DFT (r2SCAN) run on hexagonal NiCsF₃ (space group P6₃/mmc) (remark: the magnetic order is undecided) finished: net magnetic moment μ = 0.40 Bohr magnetons per atom [observed: NiCsF3 (phase not stated): saturation moment per atom = 0.12 μB (4.2 K, not the form ordering near 2.7 K)]
DFT (r2SCAN) run on MgLa₅ (space group P4/mmm) finished: d ln M/d ln V = 1.81, bulk modulus = 24.5 GPa
hybrid DFT (HSE06) run on FeAlF6 (space group P-31c) finished: computed direct gap Eg^dir = 5.55 eV
PBEsol, at the ground state's structure run on ScGdRb₂O₄ (space group P2/m) finished: estimated EC − E_5d(Ce³⁺) = 0.06 eV
DFT (r2SCAN) run on Re2P (space group Pnma) finished: G-modulus = 198 GPa, Young's modulus = 491 GPa, Poisson ratio (ν) = 0.24, density = 16.4 g/cc, bulk modulus = 313 GPa, universal elastic anisotropy index = 0.07 [observed: density = 16.387 g/cm³ (X-ray), bulk modulus = 304 GPa (powder)]
DFT (r2SCAN) run on BaC₈ (space group Fddd) finished: average volume per atom = 12.3 Å3/atom
r2SCAN+rVV10 run on YAg (100) (Pm3̄m) on an In₂S₃ (001) (I4₁/amd) substrate (remark: this method failed a lab check: work of separation) finished: work of interfacial separation = 3.08 J/m^2
DFT (r2SCAN) run on HfMgY₂ (space group P4/mmm) finished: ε2 at 3 eV excluding the intraband (Drude) term = 9.5, ε2 at 5 eV excluding the intraband (Drude) term = 4.0